Computed values

Calculations on melt-quenched amorphous Hf0.78La0.22O0.868N0.682 with r2SCAN+rVV10 (remark: a learned potential made the glass; this method failed its lab check; its conductivities tend to be low) yield a thermal conductivity (Allen-Feldman, 300 K) of 0.754 W/(m K) and a heat diffusivity at room temperature of 0.331 mm²/s. Calculations on Rb2MnF4 [I4/mmm, #139] with r2SCAN+U yield a largest sphere-integrated spin magnetic moment of 4.25 μ_B. With DFT-r2SCAN, we obtain for SnVO2 [R-3m] a ΔHf of -1.9 eV per atom. Calculations on Bi2IrVTe6 [P2_1/c, #14] with r2SCAN+rVV10 yield a calculated Eg^dir of 0.68 eV. Calculations on monoclinic MgWO4(110) with an orthorhombic Sr3GeO(001) overlayer, coincidence cell 2 with r2SCAN+rVV10 yield a work of separation W_sep of 1.25 J m-2, a shortest film–substrate distance of 2.38 Å and an interface dipole barrier of -2.81 eV. With r2SCAN+U, we obtain for Gd2CuTiO6 [P2_1/c, #14] a lowest optical phonon frequency at Γ of 77 cm^-1. Calculations on Ca2Au3Zn4In [P-4m2, #115] with DFT-r2SCAN yield a bare Drude plasma energy of 5.74 eV, a smallest eigenvalue of the unscreened plasma frequency tensor of 3.93 eV, a lowest plasmon frequency of 10.51 eV, a plasmonic FOM (−Re ε/Im ε) at 633 nm of 1.3, a solar absorptance of an opaque sample of 24 % and a T_lum (film thickness 10 nm) of 32 %. With r2SCAN + spin-orbit coupling, we obtain for electrons in Sr2ZnP2 [Cmc21] a (S²σ/τ)_max at room temperature of 6.7 ×10¹⁰ W/(m K² s), a (S²σ/τ)_max at T = 600 K of 19 ×10¹⁰ W/(m K² s) and a (S²σ/τ)_max at T = 900 K of 34 ×10¹⁰ W/(m K² s). Calculations on PtNiGe2Si2 [R-3m] with HISS yield an atomic volume of 15 Å^3/atom. Calculations on LiHfPtGa [F-43m, #216] with DFT-PBEsol yield a static dielectric constant κ of 24. With DFT-r2SCAN, we obtain for NbSbO4 [Pnna] a hull distance of 0.0 meV per atom, a cohesive energy of 5.69 eV per atom, a density of 5.58 g/cm^3 and a formation enthalpy with spin-orbit coupling of -2.294 eV per atom. Experimentally, NbSbO4 (stibiocolumbite, Pna21) has a density of 5.728 g/cm³ (calculated from X-ray cell). Calculations on Ti2NiOsSb2 [I-42d, #122] with DFT-r2SCAN yield a ΔHf of -0.6 eV per atom. With M06-SX, we obtain for a substitutional Ru impurity at the Si site (Ru_Si) in Si2CN4 [Aea2, #41] (1-in-8 replacement) a calculated largest energy gap near the Fermi level of 2.545 eV and a calculated ε(lowest unoccupied) − ε(highest occupied) of 2.545 eV. With DFT-r2SCAN, we obtain for Ni3Pd3Pt [R-3, #148] a principal component of the electric field gradient at the nickel site of 1.29 ×10²¹ V/m², a size of the Ni NMR quadrupolar coupling CQ of 5.05 MHz, a highest NQR transition frequency for Ni of 2.64 MHz and a principal component of the electric field gradient at the palladium site of 1.06 ×10²¹ V/m². With r2SCAN with HSE06 band edges, we obtain for a substitutional C impurity at the As site (C_As) in MgSiAsP [Cc, #9] (growth conditions giving the lowest defect formation energy) (remark: further charges may be stable) a defect formation energy of the +1 charge state for EF at the valence band edge of 3.36 eV, a defect formation energy of the 0 charge state for EF at the valence band edge of 3.14 eV and a defect formation energy of the -1 charge state for EF at the valence band edge of 3.28 eV. Calculations on SiC [P6_3mc, #186] with DFT-r2SCAN yield an atomic volume of 10 Å^3/atom. In experiments on SiC (R3m), the volume is 10.33 Å³/atom (diffraction). Calculations on Sc12HfAl3 [P4/mmm, #123] with DFT-r2SCAN yield a molecular-field ordering temperature of 370 K and a Curie–Weiss θ of 285 K. Calculations on Cu2Zn3(SO4)2(OH)6·4H2O [P-1, #2] with DFT-r2SCAN (remark: without LO-TO splitting) yield a highest Γ-point phonon frequency of 3763 cm^-1. Calculations on La2Zn4Al3Sn [P-4m2, #115] with DFT-r2SCAN yield a 5d orbital population per La atom (occupied states) of 2.5, a La 5d-band center vs. EF (occupied states) of -2.24 eV, a 4f orbital population per La atom (occupied states) of 0.2, a La 4f-band center vs. EF (occupied states) of -1.54 eV, a 3d orbital population per Zn atom (occupied states) of 9.9 and a Zn 3d-band center vs. EF (occupied states) of -7.72 eV. With DFT-r2SCAN, we obtain for the Pr2MgSi2(211) surface [P4/mbm, #127] a work function Φ of 3.3 eV. Calculations on the SrMgIn3(101) surface [I-4m2, #119] (outermost layer Sr, subsurface In) with DFT-r2SCAN yield a work function Φ of 2.6 eV. Calculations on Rb2NpSnSe4 [P2/m, #10] with r2SCAN+rVV10 yield a ΔHf of -1.3 eV per atom. Calculations on BaY2SiO3N2 [Fmmm, #69] with an estimate of Ce³⁺'s light (PBEsol ΔSCF and a learned potential's force constants) yield an estimated ΔE_Stokes(Ce³⁺) of 0.26 eV and an estimated FWHM of each of the two Ce³⁺ emission bands at room temperature of 210 meV. Calculations on Rb3LaO3 [Imma, #74] with DFT-HSE06 yield a calculated Eg^dir of 2.51 eV and a calculated Eg (with SOC) of 2.46 eV.